Li2AgSn2 (I41/amd) / r²SCAN / formation energy relative to the convex hull 0.0 meV atom⁻¹ / energy of cohesion 2.83 eV per atom / density of states at the Fermi energy 0.22 per eV per atom / band value of the electronic specific heat coefficient 2.60 mJ/(mol K²) / crystal density 5.67 g/cm^3 / energy of formation including the spin-orbit interaction -0.326 eV per atom
TaSe₄ (No. 124) / r²SCAN / formation energy relative to the convex hull 46 meV atom⁻¹ / energy of cohesion 4.17 eV per atom / density of states at the Fermi energy 0.24 per eV per atom / band value of the electronic specific heat coefficient 2.80 mJ/(mol K²) / crystal density 7.20 g/cm^3 / energy of formation including the spin-orbit interaction -0.549 eV per atom
YRh2Pt (R-3m) / r²SCAN / formation energy relative to the convex hull 0.0 meV atom⁻¹ / energy of cohesion 5.94 eV per atom / density of states at the Fermi energy 0.45 per eV per atom / band value of the electronic specific heat coefficient 4.24 mJ/(mol K²) / crystal density 11.65 g/cm^3 / energy of formation including the spin-orbit interaction -0.766 eV per atom
VZr₂Te₆ (No. 12) / r2SCAN+rVV10 / formation energy relative to the convex hull 57 meV atom⁻¹ / energy of cohesion 4.38 eV per atom / density of states at the Fermi energy 0.33 per eV per atom / band value of the electronic specific heat coefficient 7.02 mJ/(mol K²) / crystal density 6.29 g/cm^3 / energy of formation including the spin-orbit interaction -0.829 eV per atom
RuPt (P4/mmm) / PBEsol+DMFT / Sommerfeld parameter γ 7.598 mJ/(mol K²)
TbTlTe₂ (No. 166) / r2SCAN+rVV10 / isochoric molar heat capacity at 50 K 64.0 J/(mol K) / isochoric molar heat capacity at 100 K 87.6 J/(mol K) / isochoric molar heat capacity at 200 K 96.4 J/(mol K) / isochoric molar heat capacity at 298 K 98.4 J/(mol K) / isochoric molar heat capacity at 600 K 99.2 J/(mol K) / isochoric molar heat capacity at 1000 K 99.6 J/(mol K)
Ni3Au3Te8 (R-3m) / r2SCAN+rVV10 / formation energy relative to the convex hull 75 meV atom⁻¹ / energy of cohesion 3.41 eV per atom / density of states at the Fermi energy 0.57 per eV per atom / band value of the electronic specific heat coefficient 18.9 mJ/(mol K²) / crystal density 8.60 g/cm^3 / energy of formation including the spin-orbit interaction -0.103 eV per atom
In₃Zr₇N₂ (No. 65) / r²SCAN / formation energy relative to the convex hull 72 meV atom⁻¹ / energy of cohesion 5.60 eV per atom / density of states at the Fermi energy 0.52 per eV per atom / band value of the electronic specific heat coefficient 14.8 mJ/(mol K²) / crystal density 7.33 g/cm^3
K₄TeSe (No. 123) / r2SCAN+rVV10, quasi-harmonic to first order, at constant pressure, with the electrons' part, if any / heat capacity at constant pressure at room temperature (r2SCAN) 150.6 J/(mol K)
La3CuGaSe7 (P63) / r2SCAN+rVV10 / formation energy relative to the convex hull 23 meV atom⁻¹ / energy of cohesion 4.89 eV per atom / density of states at the Fermi energy 0.47 per eV per atom / band value of the electronic specific heat coefficient 13.4 mJ/(mol K²) / crystal density 6.05 g/cm^3
Zn₉Ni₄Zr₁₁ (No. 65) / r²SCAN / formation energy relative to the convex hull 5 meV atom⁻¹ / energy of cohesion 4.31 eV per atom / density of states at the Fermi energy 0.62 per eV per atom / band value of the electronic specific heat coefficient 35.0 mJ/(mol K²) / crystal density 7.24 g/cm^3
Cr3Si-type Nb₃Sb / r²SCAN / orientation-averaged linear thermal expansion coefficient α_L(300 K) 6.845 ppm/K / heat-capacity-weighted average of the mode Grüneisen parameters at room temperature 1.732 / isobaric heat capacity at room temperature 96.48 J/(mol K) / entropy at 298.15 K 126.88 J/(mol K); vs lab value: Nb0.75Sb0.25 (alloy, Pm-3n): heat capacity = 24.45 J/(mol K) (300 K, heat-pulse calorimetry)
PdGeTeS₂ (No. 12) / r2SCAN+rVV10 / isochoric molar heat capacity at 50 K 37.0 J/(mol K) / isochoric molar heat capacity at 100 K 71.5 J/(mol K) / isochoric molar heat capacity at 200 K 103.5 J/(mol K) / isochoric molar heat capacity at 298 K 114.0 J/(mol K) / isochoric molar heat capacity at 600 K 122.0 J/(mol K) / isochoric molar heat capacity at 1000 K 123.5 J/(mol K)
MnAcOTe₂ (No. 12) / r²SCAN / formation energy relative to the convex hull 41 meV atom⁻¹ / energy of cohesion 4.67 eV per atom / density of states at the Fermi energy 0.22 per eV per atom / band value of the electronic specific heat coefficient 2.55 mJ/(mol K²) / crystal density 7.51 g/cm^3 / energy of formation including the spin-orbit interaction -1.839 eV per atom
As₂OS₂ (No. 1) / r2SCAN+rVV10 / entropy of lattice vibrations at 50 K 22.5 J/(mol K) / entropy of lattice vibrations at 100 K 54.5 J/(mol K) / entropy of lattice vibrations at 200 K 108.5 J/(mol K) / entropy of lattice vibrations at 298 K 149.0 J/(mol K) / entropy of lattice vibrations at 600 K 229.0 J/(mol K) / entropy of lattice vibrations at 1000 K 291.0 J/(mol K)
Ga₅Rh₆Ta (No. 65) / r²SCAN / formation energy relative to the convex hull 24 meV atom⁻¹ / energy of cohesion 5.27 eV per atom / density of states at the Fermi energy 0.31 per eV per atom / band value of the electronic specific heat coefficient 8.8 mJ/(mol K²) / crystal density 11.34 g/cm^3 / energy of formation including the spin-orbit interaction -0.698 eV per atom
SnPt₆Cr (No. 123) / r²SCAN / formation energy relative to the convex hull 22 meV atom⁻¹ / energy of cohesion 5.45 eV per atom / density of states at the Fermi energy 1.06 per eV per atom / band value of the electronic specific heat coefficient 20.08 mJ/(mol K²) / crystal density 17.87 g/cm^3 / energy of formation including the spin-orbit interaction -0.316 eV per atom
GeSi2S6 (C2/c) / r²SCAN / isochoric molar heat capacity at 50 K 46.8 J/(mol K) / isochoric molar heat capacity at 100 K 98.1 J/(mol K) / isochoric molar heat capacity at 200 K 159.3 J/(mol K) / isochoric molar heat capacity at 298 K 188.1 J/(mol K) / isochoric molar heat capacity at 600 K 214.2 J/(mol K) / isochoric molar heat capacity at 1000 K 220.5 J/(mol K)
FeNb₅ (No. 123), -0.8% (001) biaxial strain / PBEsol+DMFT / Sommerfeld parameter γ 19.926 mJ/(mol K²)
CoMn₃Sb₅ (No. 36) / PET-OMat, harmonic, at constant volume, on a structure that the potential relaxed and DFT didn't / harmonic heat capacity at 298 K by a learned potential 215.1 J/(mol K)
Al₁₂PtLa₄ (No. 229) / r²SCAN / formation energy relative to the convex hull 76 meV atom⁻¹ / energy of cohesion 4.33 eV per atom / density of states at the Fermi energy 0.22 per eV per atom / band value of the electronic specific heat coefficient 8.8 mJ/(mol K²) / crystal density 5.03 g/cm^3 / energy of formation including the spin-orbit interaction -0.535 eV per atom
Mn₂YGeC (No. 63) / r²SCAN / formation energy relative to the convex hull 33 meV atom⁻¹ / energy of cohesion 4.87 eV per atom / density of states at the Fermi energy 0.46 per eV per atom / band value of the electronic specific heat coefficient 5.45 mJ/(mol K²) / crystal density 6.26 g/cm^3
LuCoIrGe2 (I-4m2), -0.75% biaxial strain in the (001) plane / PBEsol+DMFT / Sommerfeld parameter γ 5.345 mJ/(mol K²)
BNSO₅F₂ (No. 1) / a learned potential, harmonic, at constant volume, on a structure that the potential relaxed and DFT didn't / harmonic heat capacity at 298 K by a learned potential 156 J/(mol K)